- Ce2RhSi3 [P6/mmm]: r²SCAN magnetisation 0.12 T, spin polarisation at Fermi level 56 %
- monoclinic Hg2MgNaF8 [C2/m, #12]: r²SCAN magnetisation 0.068 T, spin polarisation at Fermi level -100 %
- tetragonal In2ZnBa6 [P4_2/mnm, #136]: r²SCAN magnetisation 0.008 T, spin polarisation at Fermi level 25 %
- YCo2Zn3 [Imma]: r²SCAN magnetisation 0.31 T, spin polarisation at Fermi level 15 %
- cubic CoFe12Ge3 [Pm-3m, #221]: r²SCAN magnetisation 2.00 T, spin polarisation at Fermi level -50 %
- rhombohedral Ru3Fe3V2 [R3m, #160]: r²SCAN magnetisation 1.09 T, spin polarisation at Fermi level -28 %
- Ni2Pd9Zn [P4/mmm]: r²SCAN magnetisation 0.28 T
- monoclinic Ir3NiCo4 [C2/m, #12]: r²SCAN magnetisation 1.33 T, spin polarisation at Fermi level -46 %
- Ce2CoZrS5 [Cmc21]: r²SCAN magnetisation 0.004 T, spin polarisation at Fermi level 4 %
- monoclinic Cr3AmB4O12 [C2, #5]: r2SCAN+U magnetisation 0.89 T
- triclinic C9H12Cl2CuN4 [P-1, #2]: r2SCAN+rVV10 magnetisation 0.041 T
- orthorhombic VCeSb3 [Pbcm, #57]: r2SCAN+rVV10 magnetisation 0.041 T, spin polarisation at Fermi level 14 %; vs experimental value: saturation moment per atom = 0.36 μB
- Sc4ZrIn [Pmmm]: r²SCAN magnetisation 0.081 T, spin polarisation at Fermi level 33 %
- orthorhombic Rh3Mn5 [Cmmm, #65]: r²SCAN magnetisation 0.48 T, spin polarisation at Fermi level 28 %
- Ba6Ag2Al [Fmmm]: r2SCAN+rVV10 magnetisation 0.001 T, spin polarisation at Fermi level -3 %
- monoclinic NpMnSr2O6 [P2_1/c, #14]: r2SCAN+U magnetisation 0.50 T
- cubic PdAmH3 [Pm-3m, #221]: r²SCAN magnetisation 1.49 T, spin polarisation at Fermi level 49 %
- orthorhombic PuAlBa2S5 [Cmc2_1, #36]: r2SCAN+rVV10 magnetisation 0.24 T
- hexagonal EuKP3O9 [P-6c2, #188]: r²SCAN magnetisation 0.37 T
- tetragonal Pt5NiV4 [P4/mmm, #123]: r²SCAN magnetisation 0.065 T, spin polarisation at Fermi level -8 %
- tetragonal Mg3B7O13S [I-4c2, #120]: r²SCAN magnetisation 0.053 T
- monoclinic Ni2PbTl2O6 [C2/m, #12]: r2SCAN+U magnetisation 0.21 T, spin polarisation at Fermi level -5 %
- triclinic OsHgCl5 [P-1, #2]: r2SCAN+rVV10 magnetisation 0.020 T, spin polarisation at Fermi level -66 %
- rhombohedral CoCaTl2F6 [R-3m, #166]: r2SCAN+U magnetisation 0.22 T
- monoclinic Rh2CuSr4O9 [C2, #5]: r²SCAN magnetisation 0.090 T, spin polarisation at Fermi level -100 %
- monoclinic V2CrTe6 [C2/m, #12]: r2SCAN+rVV10 magnetisation 0.26 T, spin polarisation at Fermi level 46 %
- C26H28CoN4O12 [P-1]: r2SCAN+rVV10 magnetisation 0.052 T
- tetragonal MoNbMgO6 [P4_2nm, #102]: r2SCAN+U magnetisation 0.12 T
- triclinic NiFe2V3P6O24 [P1, #1]: r2SCAN+U magnetisation 0.082 T
- rhombohedral TiPu3K4Te8 [R-3m, #166]: r2SCAN+rVV10 magnetisation 0.33 T
- triclinic C7H9CoNO7 [P-1, #2]: r2SCAN+U+rVV10 magnetisation 0.16 T
- tetragonal PaLaPbO2 [I4mm, #107]: r²SCAN magnetisation 0.10 T, spin polarisation at Fermi level 71 %